Computed values

SbB3O6 [C2]; DFT-r2SCAN; lowest zone-center optical phonon frequency (negative if imaginary) 139.9 cm^-1; coefficient of linear expansion at 300 K averaged over the three principal axes 9.460 10⁻⁶/K; Grüneisen parameter at 300 K 0.547; molar heat capacity at constant pressure and 300 K 140.8 J/(mol K); 298.15 K entropy 137.3 J/(mol K)
full-Heusler ZrRu2Sn; DFT-PBEsol; lowest zone-center optical phonon frequency (negative if imaginary) 188.4 cm^-1; coefficient of linear expansion at 300 K averaged over the three principal axes 6.903 10⁻⁶/K; Grüneisen parameter at 300 K 1.855; molar heat capacity at constant pressure and 300 K 95.08 J/(mol K); 298.15 K entropy 123.44 J/(mol K)
CaSi2 [No. 212]; DFT-PBEsol; lowest zone-center optical phonon frequency (negative if imaginary) 60.81 cm^-1; coefficient of linear expansion at 300 K averaged over the three principal axes 11.27 10⁻⁶/K; Grüneisen parameter at 300 K 1.277; molar heat capacity at constant pressure and 300 K 67.47 J/(mol K); 298.15 K entropy 86.64 J/(mol K)
CdInPTe [No. 160]; PET-OMAD-S (machine-learned potential); lowest zone-center optical phonon frequency (negative if imaginary) 38.88 cm^-1; coefficient of linear expansion at 300 K averaged over the three principal axes 4.132 10⁻⁶/K; Grüneisen parameter at 300 K 0.469; molar heat capacity at constant pressure and 300 K 94.56 J/(mol K); 298.15 K entropy 159.40 J/(mol K)
In3PAsSb [No. 156]; DFT-PBEsol; lowest zone-center optical phonon frequency (negative if imaginary) 28.87 cm^-1; coefficient of linear expansion at 300 K averaged over the three principal axes 4.607 10⁻⁶/K; linear thermal expansivity normal to the c-axis at 300 K 4.658 10⁻⁶/K; c-axis coefficient of thermal expansion (CTE) at 300 K 4.505 10⁻⁶/K; Grüneisen parameter at 300 K 0.542; molar heat capacity at constant pressure and 300 K 142.08 J/(mol K)
hcp Cu [P63/mmc]; DFT-r2SCAN; lowest zone-center optical phonon frequency (negative if imaginary) 114.6 cm^-1; coefficient of linear expansion at 300 K averaged over the three principal axes 14.59 10⁻⁶/K; linear thermal expansivity normal to the c-axis at 300 K 14.42 10⁻⁶/K; c-axis coefficient of thermal expansion (CTE) at 300 K 14.91 10⁻⁶/K; Grüneisen parameter at 300 K 2.059; molar heat capacity at constant pressure and 300 K 24.36 J/(mol K); vs measured: Cu (Fm-3m): linear thermal expansion coefficient 16 10⁻⁶/K (bonding wire), heat capacity 24.2 J/(mol K) (293 K); Cu (cubic, Fm-3m): linear thermal expansion coefficient 17 10⁻⁶/K (298 K); Cu (fcc, Fm-3m): Grüneisen parameter 1.96 (298 K, from expansion, compressibility and heat capacity); Cu (phase not stated): linear thermal expansion coefficient 16.5 10⁻⁶/K (nominal average)
Ba2AuAs [No. 225]; DFT-r2SCAN; lowest zone-center optical phonon frequency (negative if imaginary) 56.88 cm^-1; coefficient of linear expansion at 300 K averaged over the three principal axes 17.93 10⁻⁶/K; Grüneisen parameter at 300 K 1.642; molar heat capacity at constant pressure and 300 K 101.16 J/(mol K); 298.15 K entropy 210.36 J/(mol K)
CaHfN2 [No. 166]; DFT-r2SCAN; lowest zone-center optical phonon frequency (negative if imaginary) 133.3 cm^-1; coefficient of linear expansion at 300 K averaged over the three principal axes 8.099 10⁻⁶/K; linear thermal expansivity normal to the c-axis at 300 K 8.075 10⁻⁶/K; c-axis coefficient of thermal expansion (CTE) at 300 K 8.147 10⁻⁶/K; Grüneisen parameter at 300 K 1.782; molar heat capacity at constant pressure and 300 K 79.56 J/(mol K)
CaAgSb [P63mc]; PET-OMAD-S (machine-learned potential); lowest zone-center optical phonon frequency (negative if imaginary) 71.10 cm^-1; coefficient of linear expansion at 300 K averaged over the three principal axes 19.63 10⁻⁶/K; linear thermal expansivity normal to the c-axis at 300 K 11.68 10⁻⁶/K; c-axis coefficient of thermal expansion (CTE) at 300 K 35.51 10⁻⁶/K; Grüneisen parameter at 300 K 1.926; molar heat capacity at constant pressure and 300 K 74.91 J/(mol K)
BeTe [No. 136]; PET-OMAD-S (machine-learned potential); lowest zone-center optical phonon frequency (negative if imaginary) 27.58 cm^-1; coefficient of linear expansion at 300 K averaged over the three principal axes 5.311 10⁻⁶/K; Grüneisen parameter at 300 K 0.567; molar heat capacity at constant pressure and 300 K 41.58 J/(mol K); 298.15 K entropy 54.60 J/(mol K); vs measured: BeTe (F-43m): linear thermal expansion coefficient 7.66 10⁻⁶/K (300 K, handbook value)
ordered Sc0.5Al0.5N [No. 129]; PET-OMAD-S (machine-learned potential); lowest zone-center optical phonon frequency (negative if imaginary) 166.2 cm^-1; coefficient of linear expansion at 300 K averaged over the three principal axes 9.816 10⁻⁶/K; linear thermal expansivity normal to the c-axis at 300 K 12.21 10⁻⁶/K; c-axis coefficient of thermal expansion (CTE) at 300 K 5.025 10⁻⁶/K; Grüneisen parameter at 300 K 2.079; molar heat capacity at constant pressure and 300 K 36.72 J/(mol K)
CuGaS2 [No. 9]; DFT-r2SCAN; lowest zone-center optical phonon frequency (negative if imaginary) 76.15 cm^-1; coefficient of linear expansion at 300 K averaged over the three principal axes 8.881 10⁻⁶/K; Grüneisen parameter at 300 K 1.139; molar heat capacity at constant pressure and 300 K 90.32 J/(mol K); 298.15 K entropy 116.96 J/(mol K); vs measured: CuGaS2 (I-42d): heat capacity 89.2 J/(mol K) (single crystal); CuGaS2 (chalcopyrite, I-42d): linear thermal expansion coefficient 8 10⁻⁶/K (295 K, X-ray diffraction)
HfSnO4 [No. 65]; DFT-PBEsol; lowest zone-center optical phonon frequency (negative if imaginary) 119.2 cm^-1; coefficient of linear expansion at 300 K averaged over the three principal axes 2.744 10⁻⁶/K; Grüneisen parameter at 300 K 0.658; molar heat capacity at constant pressure and 300 K 114.60 J/(mol K); 298.15 K entropy 116.88 J/(mol K)
ScZrNi2 [No. 225]; DFT-r2SCAN; lowest zone-center optical phonon frequency (negative if imaginary) 61.47 cm^-1; coefficient of linear expansion at 300 K averaged over the three principal axes 16.14 10⁻⁶/K; Grüneisen parameter at 300 K 2.519; molar heat capacity at constant pressure and 300 K 101.60 J/(mol K); 298.15 K entropy 163.24 J/(mol K)
Be5Zr [P6/mmm]; PET-OMAD-S (machine-learned potential); lowest zone-center optical phonon frequency (negative if imaginary) 270.8 cm^-1; coefficient of linear expansion at 300 K averaged over the three principal axes 9.525 10⁻⁶/K; Grüneisen parameter at 300 K 1.150; molar heat capacity at constant pressure and 300 K 105.18 J/(mol K); 298.15 K entropy 81.24 J/(mol K)
InGa2Al2Sb5 [No. 44]; PET-OMAD-S (machine-learned potential); lowest zone-center optical phonon frequency (negative if imaginary) 38.44 cm^-1; coefficient of linear expansion at 300 K averaged over the three principal axes 4.411 10⁻⁶/K; Grüneisen parameter at 300 K 0.481; molar heat capacity at constant pressure and 300 K 235.5 J/(mol K); 298.15 K entropy 384.3 J/(mol K)